DFT results

tetralithium pyrophosphate (Li4P2O7) in P-1, at T = 300 K by r2SCAN meta-GGA => frequency at 50% cumulative lattice thermal conductivity 60 cm⁻¹, frequency at 90% cumulative lattice thermal conductivity 146 cm⁻¹
Zn2FeV3O8 in R-3m by r²SCAN+U => saturation magnetisation μ_0M_s 0.078 T
praseodymium oxide bromide (PrOBr) in P4/nmm, point defect v_O, at the defect's most favorable μ limit by r²SCAN+rVV10 with HSE06 band edges (remark: further charges may be stable) => defect formation energy at mid-gap -0.90 eV
willemite-type zinc orthogermanate by r2SCAN meta-GGA => pressure dependence of the mean index of refraction d⟨n⟩/dP -0.83 10⁻³ per GPa, largest stress-optical coefficient 10.1 per TPa, largest longitudinal-mode acousto-optic figure of merit 0.81 10⁻¹⁵ s³/kg, maximum Brillouin figure of merit n⁷p²/(ρv) 3.3 10⁻⁹ m² s/kg
GdS2 in P21/c by r2SCAN meta-GGA => rms vibrational amplitude of gadolinium along a single axis at T = 298 K 0.083 angstrom, rms vibrational amplitude of sulfur along a single axis at T = 298 K 0.087 angstrom
CeMo2SbO9 in C2/c by r²SCAN+U => m_e* 4.10 m_e
VPtB in Cmcm by r2SCAN meta-GGA => compression modulus 260 GPa
zinc metavanadate (ZnV2O6) in Amm2, +2% equibiaxial strain in (001) by DFT (PBEsol) (remark: without LO-TO splitting) => top zone-centre optical mode 1064 cm⁻¹ [lab value: unstrained ZnV2O6 (C2/m): highest zone-centre phonon = 914 cm⁻¹ (powder, Raman)]
PdIrF6 in R-3 by r2SCAN meta-GGA => modulus of elasticity in shear 20.1 GPa, modulus of elasticity in tension 51.5 GPa, Poisson ratio 0.28, theoretical density 6.50 g/cc, bulk modulus B 36.9 GPa, A^U 3.6
Ag2MgSiSe3S in Cm, point defect Sr_Ag by HSE06 hybrid DFT => (1+/0) charge transition level above the VBM 1.86 eV, (1+/0) charge transition level below the CBM 0.04 eV
film of a-Al0.7Si0.3ON0.43 on gallium nitride by r2SCAN meta-GGA (remark: a learned potential made the glass) => density ρ of the insulating film 2.69 g/cc, high-frequency dielectric constant of the insulator 2.88
pseudowollastonite-type barium metagermanate in C2/c, holes by r²SCAN + SOC (remark: The holes are so heavy that they may hop rather than move in bands, which the calculation assumes) => thermopower at 600 K for a doping level of 1e+18 cm⁻³ 810 μV/K, thermopower at 600 K for a doping level of 1e+19 cm⁻³ 611 μV/K, thermopower at 600 K for a doping level of 1e+20 cm⁻³ 413 μV/K, thermopower at 600 K for a doping level of 1e+21 cm⁻³ 215 μV/K